Calculations on rhombohedral Ti2V2C3 (R-3m) with a learned potential, harmonic, on a structure that the potential relaxed and DFT didn't yield a ratio of the lowest phonon gap's upper edge to its lower (1 if there is no gap) by a learned potential of 1.25, a zero-point energy by a learned potential of 81.0 meV per atom and a vibrational entropy at 298 K by a learned potential of 95.2 J/(mol K).
With a learned potential, harmonic, on a structure that the potential relaxed and DFT didn't, we obtain for hexagonal BF3 (P6_3/m) a ratio of the lowest phonon gap's upper edge to its lower (1 if there is no gap) by a learned potential of 3.45, a zero-point energy by a learned potential of 91.7 meV per atom and a vibrational entropy at 298 K by a learned potential of 113.2 J/(mol K).
Calculations on LaAgMgSe3 (Pnma) with PET-MAD, harmonic, on a structure that the potential relaxed and DFT didn't yield a ratio of the lowest phonon gap's upper edge to its lower (1 if there is no gap) by a learned potential of 1, a zero-point energy by a learned potential of 23.4 meV per atom and a vibrational entropy at 298 K by a learned potential of 244.2 J/(mol K).
Calculations on monoclinic YAu3P2 (C2/m) with PET-MAD, harmonic, on a structure that the potential relaxed and DFT didn't yield a ratio of the lowest phonon gap's upper edge to its lower (1 if there is no gap) by a learned potential of 1.07, a zero-point energy by a learned potential of 28.2 meV per atom and a vibrational entropy at 298 K by a learned potential of 239.4 J/(mol K).
With PET-MAD, harmonic, on a structure that the potential relaxed and DFT didn't, we obtain for triclinic Ge3MoN3 (P-1) a ratio of the lowest phonon gap's upper edge to its lower (1 if there is no gap) by a learned potential of 1.33, a zero-point energy by a learned potential of 69.9 meV per atom and a vibrational entropy at 298 K by a learned potential of 140.7 J/(mol K).
With PET-MAD, harmonic, on a structure that the potential relaxed and DFT didn't, we obtain for monoclinic Ga(HF2)F2 (P2_1/c) a ratio of the lowest phonon gap's upper edge to its lower (1 if there is no gap) by a learned potential of 1.1, a zero-point energy by a learned potential of 86.5 meV per atom and a vibrational entropy at 298 K by a learned potential of 117.6 J/(mol K).
With PET-MAD, harmonic, on a structure that the potential relaxed and DFT didn't, we obtain for Y2ZnGeO6 (Pca21) a ratio of the lowest phonon gap's upper edge to its lower (1 if there is no gap) by a learned potential of 1, a zero-point energy by a learned potential of 64.5 meV per atom and a vibrational entropy at 298 K by a learned potential of 195 J/(mol K).
Calculations on orthorhombic NiTi2Te5 (Cmcm) with PET-MAD, harmonic, on a structure that the potential relaxed and DFT didn't yield a ratio of the lowest phonon gap's upper edge to its lower (1 if there is no gap) by a learned potential of 1, a zero-point energy by a learned potential of 24.0 meV per atom and a vibrational entropy at 298 K by a learned potential of 328.0 J/(mol K).
With a learned potential, harmonic, on a structure that the potential relaxed and DFT didn't, we obtain for tetragonal Ba3Nb2S7 (I4/mmm) a ratio of the lowest phonon gap's upper edge to its lower (1 if there is no gap) by a learned potential of 1.07, a zero-point energy by a learned potential of 32.9 meV per atom and a vibrational entropy at 298 K by a learned potential of 421 J/(mol K).
Calculations on orthorhombic Nb2SeS2 (C222_1) with PET-OMat, harmonic, on a structure that the potential relaxed and DFT didn't yield a ratio of the lowest phonon gap's upper edge to its lower (1 if there is no gap) by a learned potential of 1.03, a zero-point energy by a learned potential of 43.1 meV per atom and a vibrational entropy at 298 K by a learned potential of 129.5 J/(mol K).
With PET-MAD, harmonic, on a structure that the potential relaxed and DFT didn't, we obtain for NiRh2Sb3 (P63/mmc) a ratio of the lowest phonon gap's upper edge to its lower (1 if there is no gap) by a learned potential of 1.09, a zero-point energy by a learned potential of 25.5 meV per atom and a vibrational entropy at 298 K by a learned potential of 223.8 J/(mol K).
Calculations on trigonal Sr4TaP (P-3m1) with PET-OMat, harmonic, on a structure that the potential relaxed and DFT didn't yield a ratio of the lowest phonon gap's upper edge to its lower (1 if there is no gap) by a learned potential of 1.07, a zero-point energy by a learned potential of 19.3 meV per atom and a vibrational entropy at 298 K by a learned potential of 278.4 J/(mol K).
Calculations on orthorhombic Cu2Zn3O4 (Pca2_1) with PET-MAD, harmonic, on a structure that the potential relaxed and DFT didn't yield a ratio of the lowest phonon gap's upper edge to its lower (1 if there is no gap) by a learned potential of 1.15, a zero-point energy by a learned potential of 55.8 meV per atom and a vibrational entropy at 298 K by a learned potential of 222.3 J/(mol K).
With a learned potential, harmonic, on a structure that the potential relaxed and DFT didn't, we obtain for rhombohedral FeTi2P3O12 (R3c) (element: Fe) a ratio of the lowest phonon gap's upper edge to its lower (1 if there is no gap) by a learned potential of 1.04, a zero-point energy by a learned potential of 92.6 meV per atom, a vibrational entropy at 298 K by a learned potential of 279 J/(mol K), a mean frequency of Fe's vibrations by a learned potential of 171 cm⁻¹ and a root-mean-square displacement of Fe along one axis at 298 K by a learned potential of 0.086 Å.
With a learned potential, harmonic, on a structure that the potential relaxed and DFT didn't, we obtain for rhombohedral Na6Mg12ScAlP12O48 (R-3) (element: Mg) a ratio of the lowest phonon gap's upper edge to its lower (1 if there is no gap) by a learned potential of 1.02, a zero-point energy by a learned potential of 91.2 meV per atom, a vibrational entropy at 298 K by a learned potential of 1168 J/(mol K), a mean frequency of Mg's vibrations by a learned potential of 287 cm⁻¹ and a root-mean-square displacement of Mg along one axis at 298 K by a learned potential of 0.100 Å.
With a learned potential, harmonic, on a structure that the potential relaxed and DFT didn't, we obtain for triclinic MoSi7Se8S7F (P1) a ratio of the lowest phonon gap's upper edge to its lower (1 if there is no gap) by a learned potential of 1.13, a zero-point energy by a learned potential of 48.6 meV per atom and a vibrational entropy at 298 K by a learned potential of 679 J/(mol K).
With a learned potential, harmonic, on a structure that the potential relaxed and DFT didn't, we obtain for Dy3Ga5O12 (Ia-3d) a ratio of the lowest phonon gap's upper edge to its lower (1 if there is no gap) by a learned potential of 1.05, a zero-point energy by a learned potential of 67.6 meV per atom and a vibrational entropy at 298 K by a learned potential of 376 J/(mol K).
With PET-OMat, harmonic, on a structure that the potential relaxed and DFT didn't, we obtain for triclinic Cu4(SO4)Te (P1) a ratio of the lowest phonon gap's upper edge to its lower (1 if there is no gap) by a learned potential of 1.03, a zero-point energy by a learned potential of 58.6 meV per atom and a vibrational entropy at 298 K by a learned potential of 292 J/(mol K).
With PET-MAD, harmonic, on a structure that the potential relaxed and DFT didn't, we obtain for monoclinic LaYGa2O6 (C2/c) a ratio of the lowest phonon gap's upper edge to its lower (1 if there is no gap) by a learned potential of 1.03, a zero-point energy by a learned potential of 61.6 meV per atom and a vibrational entropy at 298 K by a learned potential of 215 J/(mol K).
With PET-OMat, harmonic, on a structure that the potential relaxed and DFT didn't, we obtain for triclinic KCu2Cl4F (P-1) a ratio of the lowest phonon gap's upper edge to its lower (1 if there is no gap) by a learned potential of 1.04, a zero-point energy by a learned potential of 29.9 meV per atom and a vibrational entropy at 298 K by a learned potential of 304.8 J/(mol K).
Calculations on Zr3Ti2TaO (Fd-3m) (element: Ta) with a learned potential, harmonic, on a structure that the potential relaxed and DFT didn't yield a ratio of the lowest phonon gap's upper edge to its lower (1 if there is no gap) by a learned potential of 1.09, a zero-point energy by a learned potential of 34.6 meV per atom, a vibrational entropy at 298 K by a learned potential of 228.2 J/(mol K), a mean frequency of Ta's vibrations by a learned potential of 77 cm⁻¹ and a root-mean-square displacement of Ta along one axis at 298 K by a learned potential of 0.155 Å.
With a learned potential, harmonic, on a structure that the potential relaxed and DFT didn't, we obtain for tetragonal Y2CrO6 (I-42m) a ratio of the lowest phonon gap's upper edge to its lower (1 if there is no gap) by a learned potential of 1.5, a zero-point energy by a learned potential of 69.5 meV per atom and a vibrational entropy at 298 K by a learned potential of 186.3 J/(mol K).
With PET-MAD, harmonic, on a structure that the potential relaxed and DFT didn't, we obtain for monoclinic Ge2TeS6 (C2) a ratio of the lowest phonon gap's upper edge to its lower (1 if there is no gap) by a learned potential of 1.03, a zero-point energy by a learned potential of 39.3 meV per atom and a vibrational entropy at 298 K by a learned potential of 296.1 J/(mol K).
Calculations on monoclinic BaAl2ZrO6 (C2/c) with PET-MAD, harmonic, on a structure that the potential relaxed and DFT didn't yield a ratio of the lowest phonon gap's upper edge to its lower (1 if there is no gap) by a learned potential of 1.05, a zero-point energy by a learned potential of 73.2 meV per atom and a vibrational entropy at 298 K by a learned potential of 182 J/(mol K).
With PET-OMat, harmonic, on a structure that the potential relaxed and DFT didn't, we obtain for Ba3FeTiN4 (C2/c) a ratio of the lowest phonon gap's upper edge to its lower (1 if there is no gap) by a learned potential of 1.02, a zero-point energy by a learned potential of 50.3 meV per atom and a vibrational entropy at 298 K by a learned potential of 258.3 J/(mol K).
With a learned potential, harmonic, on a structure that the potential relaxed and DFT didn't, we obtain for tetragonal CsClO4 (P4/n) a ratio of the lowest phonon gap's upper edge to its lower (1 if there is no gap) by a learned potential of 3.59, a zero-point energy by a learned potential of 81.8 meV per atom and a vibrational entropy at 298 K by a learned potential of 165.0 J/(mol K). As measured, CsClO4 (Pnma) has a standard entropy of 175.1 J/(mol K) (298.15 K, evaluated compilation).
With a learned potential, harmonic, on a structure that the potential relaxed and DFT didn't, we obtain for MnAl7Nb8O31F (Pm) (element: F) a ratio of the lowest phonon gap's upper edge to its lower (1 if there is no gap) by a learned potential of 1, a zero-point energy by a learned potential of 79.5 meV per atom, a vibrational entropy at 298 K by a learned potential of 739 J/(mol K), a mean frequency of F's vibrations by a learned potential of 293 cm⁻¹ and a root-mean-square displacement of F along one axis at 298 K by a learned potential of 0.155 Å.
Calculations on SmAgUO5 (P21/c) with PET-OMat, harmonic, on a structure that the potential relaxed and DFT didn't yield a ratio of the lowest phonon gap's upper edge to its lower (1 if there is no gap) by a learned potential of 1.05, a zero-point energy by a learned potential of 50.5 meV per atom and a vibrational entropy at 298 K by a learned potential of 216.8 J/(mol K).
Calculations on MgHfZr (I4mm) with a learned potential, harmonic, on a structure that the potential relaxed and DFT didn't yield a ratio of the lowest phonon gap's upper edge to its lower (1 if there is no gap) by a learned potential of 1, a zero-point energy by a learned potential of 27.8 meV per atom and a vibrational entropy at 298 K by a learned potential of 107.1 J/(mol K).
Calculations on trigonal PdHf2O6 (P321) with PET-MAD, harmonic, on a structure that the potential relaxed and DFT didn't yield a ratio of the lowest phonon gap's upper edge to its lower (1 if there is no gap) by a learned potential of 1.04, a zero-point energy by a learned potential of 68.2 meV per atom and a vibrational entropy at 298 K by a learned potential of 171.0 J/(mol K).
Calculations on orthorhombic Ta3WOsB2 (Amm2) with a learned potential, harmonic, on a structure that the potential relaxed and DFT didn't yield a ratio of the lowest phonon gap's upper edge to its lower (1 if there is no gap) by a learned potential of 2.18, a zero-point energy by a learned potential of 51.9 meV per atom and a vibrational entropy at 298 K by a learned potential of 179.9 J/(mol K).
Calculations on trigonal Ca2(CN2)F2 (P-3m1) with a learned potential, harmonic, on a structure that the potential relaxed and DFT didn't yield a ratio of the lowest phonon gap's upper edge to its lower (1 if there is no gap) by a learned potential of 1.49, a zero-point energy by a learned potential of 80.0 meV per atom and a vibrational entropy at 298 K by a learned potential of 135.1 J/(mol K).